[DFT (r2SCAN)] intermetallic MgPd14Au [No. 38]: plasma frequency ωp = 4.39 eV, root-mean-square Fermi velocity = 3.25 ×10⁵ m/s, electrical resistivity times electron MFP = 10.4 ×10⁻¹⁶ Ω m², minimum unscreened plasma frequency = 3.56 eV, ωp,max = 4.76 eV, figure of merit ρλ along the optimal transport axis = 8.89 ×10⁻¹⁶ Ω m²
[hybrid DFT (HSE06)] niobium molybdenum germanide (Nb6Mo5Ge) [No. 71], (0 0 1) face, 13.5 Å film: calculated band-gap energy = 0.00 eV
[r2SCAN + SOC] CuOScSe [No. 129], electron carriers (remark: The undoped crystal's own electrons and holes change the coefficient by 10 μV/K or more up to 10¹⁸ per cm³ at 900 K, and the second set's often at heavier doping and lower temperature too. Those values hang on the gap, and on giving electrons and holes the same relaxation time. r2SCAN usually makes a gap too narrow): thermopower at 900 K for a doping level of 1e+18 cm⁻³ = -790 μV K⁻¹, thermopower at 900 K for a doping level of 1e+19 cm⁻³ = -608 μV K⁻¹, thermopower at 900 K for a doping level of 1e+20 cm⁻³ = -410 μV K⁻¹, thermopower at 900 K for a doping level of 1e+21 cm⁻³ = -212 μV K⁻¹
[r2SCAN+rVV10 shifted to the HSE06 gap] rubidium barium mercury sulfide (Rb2BaHg2S4) [No. 12]: zero-frequency electronic refractive index = 2.25, electronic dielectric constant = 5.08, RI at 589 nm = 2.54, birefringence Δn at long wavelengths = 0.131, birefringence at 589 nm = 0.271, direct-transition absorption onset at α = 1 × 10⁴ cm⁻¹ = 2.14 eV
[r2SCAN+rVV10] fluorite ThO2(111) with a cubic KMgF3(100) overlayer, lattice match 3: work of interfacial separation = 0.765 J/m2, minimum atom–atom distance between film and substrate = 2.03 Å, interface dipole Δ = -0.0716 eV
[DFT (r2SCAN)] lithium cerium plutonium sulfide (LiCe2PuS5) [No. 36]: Li–S nearest-neighbor distance = 2.34 Å, Pu–S nearest-neighbor distance = 2.67 Å, Ce–S nearest-neighbor distance = 2.89 Å
[DFT (r2SCAN)] K2Pb(OH)6 (potassium hexahydroxyplumbate) [No. 148], at 300 K: lattice thermal conductivity κL of an individual 100 nm crystallite along the a axis = 1.6 W/m·K, lattice thermal conductivity along the b axis within a single 100 nm grain = 1.6 W/m·K, intragranular κ_lat along the c axis (grain size 100 nm) = 2.0 W/m·K
[WC] lithium magnesium hydride (LiMgH3) [No. 148], (11-20) face, 9.9 Å film (remark: doubtful: it includes the strain energy of another functional's geometry): specific surface energy = 0.65 J/m2
[DFT (r2SCAN)] barium magnesium hafnium oxide (BaMg2Hf2O7) [No. 139]: vibrational Helmholtz free energy at 50 K = 61 meV/atom, vibrational Helmholtz free energy at 100 K = 59 meV/atom, vibrational Helmholtz free energy at 200 K = 49 meV/atom, vibrational Helmholtz free energy at 298 K = 31 meV/atom, vibrational Helmholtz free energy at 600 K = -61 meV/atom, vibrational Helmholtz free energy at 1000 K = -240 meV/atom
[MACE-MPA-0+D3(BJ) (machine-learned potential)] cesium gold iodide (Cs3Au2I) [No. 71]: lowest optical-branch frequency at the BZ center (negative for an imaginary mode) = 22.12 1/cm
[r2SCAN+rVV10] MgSe (magnesium selenide) [No. 109]: net magnetic moment μ = 0.00 μB per atom
[DFT (r2SCAN)] magnesium gallium fluoride (MgGaF5) [No. 15], -2.4% biaxial strain in the (100) plane: electron effective mass m* = 0.58 m0
[PBEsol on HSE06 bands] MgB4 (magnesium tetraboride) [No. 62], electron carriers (remark: The mobility isn't shown to be converged with the carriers' mesh of wavevectors; The power factor isn't converged with the carriers' mesh of wavevectors): μ_drift (300 K) = 93 cm²/(V s), density-of-states-weighted mobility at room temperature = 220 cm²/(V s), carrier diffusion coefficient at room temperature = 2.4 cm²/s, transport relaxation time τ at room temperature = 27 fs, conductivity mass (300 K) = 0.52 m0, all-valley density-of-states mass m_DOS at room temperature = 1.8 m0
[r2SCAN+rVV10] Pnma CaZrO3(100) on I-42d CuGaSe2(110): work of interfacial separation = 1.11 J/m2, minimum atom–atom distance between film and substrate = 1.86 Å, interface dipole Δ = -1.15 eV
[DFT (r2SCAN)] CIn2NNb4 [No. 164]: imaginary part of the interband dielectric function at 0.5 eV = 72, imaginary part of the interband dielectric function at 0.75 eV = 41, imaginary part of the interband dielectric function at 1 eV = 29, imaginary part of the interband dielectric function at 1.25 eV = 23, imaginary part of the interband dielectric function at 1.5 eV = 18, imaginary part of the interband dielectric function at 2 eV = 18
[DFT (PBEsol)] indium gallium aluminum arsenide (In3GaAlAs5) [No. 8]: Debye temperature from elastic constants = 274.5 K
[r2SCAN+U shifted to the HSE06 gap] LaMnO6SnSr [No. 1]: zero-frequency electronic refractive index = 2.10, electronic dielectric constant = 4.39, RI at 589 nm = 2.19, birefringence Δn at long wavelengths = 0.070, birefringence at 589 nm = 0.061, direct-transition absorption onset at α = 1 × 10⁴ cm⁻¹ = 2.69 eV
[DFT (r2SCAN)] wurtzite BP [P63mc], +1.5% biaxial strain in the (11-20) plane: calculated Eg (direct) = 2.740 eV [experiment: BP (F-43m): smallest direct gap = 4.25 eV (film, photo- and electroreflectance)]
[DFT (r2SCAN)] Rb2EuF6 [P-3m1]: Nv at room temperature = 5e+20 cm⁻³, energy separation to the next valence band of the same spin = 0.28 eV, magnitude of the VBM offset between spin channels = 0.60 eV
[DFT (r2SCAN)] hafnium germanide (Hf2Ge) [No. 140], +0.5% uniaxial strain along [110]: lattice constant a = 6.619 Å, length of lattice vector c = 5.272 Å, density ρ = 12.36 g cm⁻³, mean nearest-neighbour distance = 2.765 Å, minimum first-shell distance around Hf = 2.825 Å, maximum first-shell bond length around hafnium = 3.552 Å [experiment: unstrained Hf2Ge (I4/mcm): a = 6.596, c = 5.291 Å (polycrystal, X-ray powder diffraction)]
[hybrid DFT (HSE06)] Sb2Se5 (antimony(V) selenide) [No. 9]: calculated band-gap energy = 1.05 eV
[DFT (r2SCAN)] intermetallic Ru2TiIn [No. 123]: g(EF) = 0.76 per eV per atom
[r2SCAN + SOC] C14H10BrN3 [No. 9]: r2SCAN+SOC band gap = 2.19 eV
[hybrid DFT (HSE06)] intermetallic Co4Ir2Ni3 [No. 12] (remark: doubtful: the cell isn't fully relaxed): V/N = 12.7 A^3/atom
[hybrid DFT (HSE06)] melt-quenched amorphous TiO2, bromine interstitial (remark: this method missed its lab check; a learned potential made the glass): standard deviation of the vertical 0 → +1 trap level above the valence band edge, taken over sites = 0.40 eV, standard deviation of the vertical 0 → -1 trap level above the valence band edge, taken over sites = 0.28 eV, standard deviation of the vertical -1 → 0 trap level above the valence band edge, taken over sites = 0.24 eV
[r2SCAN+rVV10] IrBi4Br2 [C2/m]: g(EF) = 0.069 per eV per atom
[DFT (r2SCAN)] indium silver gold antimonide (In2Ag3Au3Sb2) [No. 11], 2 + 2 superlattice: average distance between Au and its 9 nearest neighbours = 2.914 Å, average distance between Ag and its 9 nearest neighbours = 2.944 Å
[DFT (r2SCAN)] intermetallic La2ZnBi4 [No. 115]: modulus of rigidity = 30 GPa, tensile modulus = 75 GPa
[DFT (r2SCAN)] platinum aluminum silicide (Pt2AlSi) [No. 99]: formation energy per atom = -0.81 eV/atom
[DFT (r2SCAN)] TiCuGeSi [P4/nmm]: formation energy per atom = -0.39 eV/atom
[DFT (r2SCAN)] gallium aluminum nitride (GaAl3N4) [No. 8]: r.m.s. amplitude of vibration of nitrogen parallel to the a axis at 298 K = 0.059 Å, root-mean-square displacement of nitrogen atoms along b at 298 K = 0.059 Å, r.m.s. amplitude of thermal vibration of N along the c-axis at T = 298 K = 0.059 Å
[r2SCAN+rVV10 shifted to the HSE06 gap] Rb3Cd2Cl7 [I4/mmm]: zero-frequency electronic refractive index = 1.70, electronic dielectric constant = 2.89, RI at 589 nm = 1.73, birefringence Δn at long wavelengths = 0.003, birefringence at 589 nm = 0.004, Abbe coefficient = 36